DFT results

[r2SCAN+U] WCuYb2O6 in No. 12: energy above the convex hull = 198 meV/atom, N(E_F) = 1.10 per eV per atom, bare linear specific-heat coefficient γ_b = 26.0 mJ/(mol K²), ρ = 9.26 g/cc, density of states at the Fermi energy including spin-orbit interaction = 1.11 per eV per atom
[DFT-r2SCAN] ZnRhZrHf in No. 99: energy above the convex hull = 81 meV/atom, cohesive energy of the solid = 5.29 eV/atom, N(E_F) = 0.57 per eV per atom, bare linear specific-heat coefficient γ_b = 5.36 mJ/(mol K²), ρ = 10.24 g/cc, ΔH_f (incl. SOC) = -0.556 eV/atom
[DFT-r2SCAN] Ag4Pt4Pd in No. 139: energy above the convex hull = 85 meV/atom, cohesive energy of the solid = 4.25 eV/atom, N(E_F) = 0.57 per eV per atom, bare linear specific-heat coefficient γ_b = 12.06 mJ/(mol K²), ρ = 15.17 g/cc, ΔH_f (incl. SOC) = 0.016 eV/atom
[DFT-r2SCAN] Ag4SF2 in P21/m: energy above the convex hull = 47 meV/atom, cohesive energy of the solid = 3.01 eV/atom, N(E_F) = 0.014 per eV per atom, bare linear specific-heat coefficient γ_b = 0.21 mJ/(mol K²), ρ = 6.85 g/cc
[DFT-r2SCAN] Mn2WAl in P4/mmm: energy above the convex hull = 113 meV/atom, cohesive energy of the solid = 4.57 eV/atom, N(E_F) = 0.46 per eV per atom, bare linear specific-heat coefficient γ_b = 4.40 mJ/(mol K²), ρ = 9.80 g/cc, ΔH_f (incl. SOC) = -0.056 eV/atom
[DFT-r2SCAN] Pd3MnLa2P4 in No. 115: energy above the convex hull = 52 meV/atom, cohesive energy of the solid = 4.75 eV/atom, N(E_F) = 0.32 per eV per atom, bare linear specific-heat coefficient γ_b = 7.6 mJ/(mol K²), ρ = 7.10 g/cc
[DFT-r2SCAN] AlMgCa3 in No. 63: energy above the convex hull = 44 meV/atom, cohesive energy of the solid = 2.44 eV/atom, N(E_F) = 0.66 per eV per atom, bare linear specific-heat coefficient γ_b = 7.75 mJ/(mol K²), ρ = 1.85 g/cc
[DFT-r2SCAN] Au4Mg3 in No. 148: energy above the convex hull = 9 meV/atom, cohesive energy of the solid = 3.23 eV/atom, N(E_F) = 0.27 per eV per atom, bare linear specific-heat coefficient γ_b = 4.41 mJ/(mol K²), ρ = 11.64 g/cc, ΔH_f (incl. SOC) = -0.551 eV/atom
[DFT-r2SCAN] AlInCu2Pd2Ti2 in No. 115: energy above the convex hull = 2 meV/atom, cohesive energy of the solid = 4.41 eV/atom, N(E_F) = 0.49 per eV per atom, bare linear specific-heat coefficient γ_b = 9.28 mJ/(mol K²), ρ = 8.01 g/cc
[DFT-r2SCAN] Au2AgPt in No. 123: energy above the convex hull = 25 meV/atom, cohesive energy of the solid = 3.88 eV/atom, N(E_F) = 0.36 per eV per atom, bare linear specific-heat coefficient γ_b = 3.40 mJ/(mol K²), ρ = 17.22 g/cc, ΔH_f (incl. SOC) = -0.021 eV/atom
[r2SCAN+rVV10] HgAsP in No. 2: energy above the convex hull = 105 meV/atom, cohesive energy of the solid = 2.34 eV/atom, N(E_F) = 0.28 per eV per atom, bare linear specific-heat coefficient γ_b = 2.01 mJ/(mol K²), ρ = 7.49 g/cc, ΔH_f (incl. SOC) = 0.107 eV/atom
[DFT-r2SCAN] SrYAu2Ga4 in Amm2: energy above the convex hull = 74 meV/atom, cohesive energy of the solid = 3.66 eV/atom, N(E_F) = 0.22 per eV per atom, bare linear specific-heat coefficient γ_b = 4.16 mJ/(mol K²), ρ = 8.80 g/cc, ΔH_f (incl. SOC) = -0.658 eV/atom
[DFT-r2SCAN] Ga4YCa in No. 191: energy above the convex hull = 8 meV/atom, cohesive energy of the solid = 3.61 eV/atom, N(E_F) = 0.24 per eV per atom, bare linear specific-heat coefficient γ_b = 3.42 mJ/(mol K²), ρ = 5.16 g/cc
[DFT-r2SCAN] AlOs in No. 221: energy above the convex hull = 30 meV/atom, cohesive energy of the solid = 6.30 eV/atom, N(E_F) = 0.62 per eV per atom, bare linear specific-heat coefficient γ_b = 2.92 mJ/(mol K²), ρ = 13.4 g/cc, ΔH_f (incl. SOC) = -0.433 eV/atom [observed: density 13.288 g/cm³ (X-ray), formation enthalpy -77 kJ/mol (powder, direct synthesis calorimetry)]
[DFT-r2SCAN] AlAg2Ca6 in No. 69: energy above the convex hull = 40 meV/atom, cohesive energy of the solid = 2.61 eV/atom, N(E_F) = 0.58 per eV per atom, bare linear specific-heat coefficient γ_b = 12.24 mJ/(mol K²), ρ = 2.87 g/cc
[DFT-r2SCAN] AlMn4Hf in No. 216: energy above the convex hull = 76 meV/atom, cohesive energy of the solid = 3.95 eV/atom, N(E_F) = 0.60 per eV per atom, bare linear specific-heat coefficient γ_b = 8.46 mJ/(mol K²), ρ = 8.20 g/cc, ΔH_f (incl. SOC) = -0.140 eV/atom
[DFT-r2SCAN] Mo3Se4 in R-3: energy above the convex hull = 38 meV/atom, cohesive energy of the solid = 4.46 eV/atom, N(E_F) = 0.51 per eV per atom, bare linear specific-heat coefficient γ_b = 8.40 mJ/(mol K²), ρ = 6.46 g/cc [observed: Sommerfeld coefficient 75 mJ/(mol K²) for Mo6Se8 (Chevrel, heat capacity), density 6.81 g/cm³ (rhombohedral Chevrel phase)]
[DFT-r2SCAN] Ir3Ru5 in No. 65: energy above the convex hull = 51 meV/atom, cohesive energy of the solid = 6.61 eV/atom, N(E_F) = 0.86 per eV per atom, bare linear specific-heat coefficient γ_b = 16.16 mJ/(mol K²), ρ = 16.31 g/cc, ΔH_f (incl. SOC) = -0.010 eV/atom
[DFT-r2SCAN] TiTa2Pd in P4mm: energy above the convex hull = 67 meV/atom, cohesive energy of the solid = 6.39 eV/atom, N(E_F) = 0.77 per eV per atom, bare linear specific-heat coefficient γ_b = 7.24 mJ/(mol K²), ρ = 12.73 g/cc, ΔH_f (incl. SOC) = -0.216 eV/atom
[DFT-r2SCAN] Y4N3 in I4/mmm: energy above the convex hull = 69 meV/atom, cohesive energy of the solid = 6.02 eV/atom, N(E_F) = 0.29 per eV per atom, bare linear specific-heat coefficient γ_b = 4.83 mJ/(mol K²), ρ = 5.56 g/cc
[DFT-r2SCAN] Cu4Pt7Ni in No. 164: energy above the convex hull = 23 meV/atom, cohesive energy of the solid = 5.14 eV/atom, N(E_F) = 0.60 per eV per atom, bare linear specific-heat coefficient γ_b = 17.0 mJ/(mol K²), ρ = 16.73 g/cc, ΔH_f (incl. SOC) = -0.131 eV/atom
[DFT-r2SCAN] InY3Ge2 in No. 62: energy above the convex hull = 169 meV/atom, cohesive energy of the solid = 4.49 eV/atom, N(E_F) = 0.40 per eV per atom, bare linear specific-heat coefficient γ_b = 5.64 mJ/(mol K²), ρ = 5.86 g/cc
[r2SCAN+U+rVV10] vacancy-ordered double perovskite CrCs2I6 in No. 225: energy above the convex hull = 43 meV/atom, N(E_F) = 0.87 per eV per atom, bare linear specific-heat coefficient γ_b = 18.45 mJ/(mol K²), ρ = 4.95 g/cc, ΔH_f (incl. SOC) = -1.048 eV/atom
[DFT-r2SCAN] Al16Ir7Ca6 in No. 225: energy above the convex hull = 0.0 meV/atom, cohesive energy of the solid = 4.95 eV/atom, N(E_F) = 0.27 per eV per atom, bare linear specific-heat coefficient γ_b = 18.6 mJ/(mol K²), ρ = 6.69 g/cc, ΔH_f (incl. SOC) = -0.814 eV/atom